Calculated properties

[r²SCAN with HSE06 band edges] Cu6Zn3As4S12 (R3), Zn-site Li, at the defect's most favorable μ limit: E_form (EF at midgap) = -0.59 eV
[r²SCAN+rVV10] SrCaAs2 (P-62m): Ca NQCC (absolute value) = 0.929 MHz, highest Ca NQR frequency = 0.198 MHz
[DFT-r2SCAN] cubic rubidium tetrahydridoborate (F-43m): theoretical Eg (direct) = 6.60 eV
[DFT-r2SCAN] Ga2Sn4BiAs (Aem2): DOS within ~0.4 eV of EF = 0.121 states/eV per atom, shear modulus (VRH average) = 22.96 GPa, Young's modulus E in the Hill approximation = 58.87 GPa, highest zone-center phonon frequency of the computed cell = 228.1 cm^-1, total-energy difference E − E(ordered I-4) = 11.10 meV per atom, VRH Poisson's ratio = 0.282
[r²SCAN+rVV10] Dy5C2Br9 (P21/c): volume = 27.9 A^3/atom; vs expt.: volume = 28.27 Å³/atom (293 K, diffraction)
[DFT (LDA)] MoPAs (C2/m): E_f = -0.46 eV per atom
[DFT-r2SCAN] ScMg2Ga6 (P6/mmm): density of states at the Fermi level = 0.34 per eV per atom
[DFT-r2SCAN] La2Ni3PdSb4 (P-4m2): average interband ε₂ between 800 and 2500 nm = 31
[DFT-r2SCAN] Ta5Cr4Rh (P4/mmm): total magnetic moment per atom = 0.17 Bohr magnetons per atom
[r²SCAN+rVV10] Y2BiAs (R-3m): electric field gradient Vzz at Y = 0.10 ×10²¹ V/m², yttrium electric field gradient (EFG) asymmetry parameter = 0.00, electric field gradient Vzz at Bi = -1.51 ×10²¹ V/m², bismuth electric field gradient (EFG) asymmetry parameter = 0.00, Bi NQCC (absolute value) = 15.4 MHz, highest Bi NQR frequency = 2.57 MHz
[DFT-HSE06] Ge(PO4)(OH) (P21/c): theoretical band gap = 5.64 eV
[the study of a defect (r²SCAN, against HSE06's band edges, with one trapped carrier's self-interaction removed)] magnesium hafnate (R-3), Cl interstitial: energy of formation of the defect with the Fermi energy at the gap centre, in the growth limit that favours it = 4.80 eV, E_f(Cl_i) at EF = E_VBM + Eg/2 with μ_Cl at its elemental value = 3.60 eV
[DFT-r2SCAN] SrBi3CuS6 (Pmc21): elastic stiffness constant C11 = 104 GPa, elastic stiffness constant C12 = 31.2 GPa, elastic stiffness constant C13 = 23.8 GPa, elastic stiffness constant C22 = 68.3 GPa, elastic stiffness constant C23 = 27.5 GPa, elastic stiffness constant C33 = 48.8 GPa
[DFT-r2SCAN] strontium closo-dodecaborate (P31c), temperature: 300 K: CV per unit volume = 1.50 MJ/(m³ K)
[r²SCAN+rVV10] platinum triiodide (C2/c), self-trapped electron (remark: no self-trapped carrier was found): E_trap = 0.00 eV
[DFT-PBEsol] TaNbAs4 (Cm), +1.5% uniaxial strain along [001]: ΔE vs. the undeformed cell = 3.025 meV per atom, longitudinal stress in uniaxial tension (+) or compression (−) = 3.635 GPa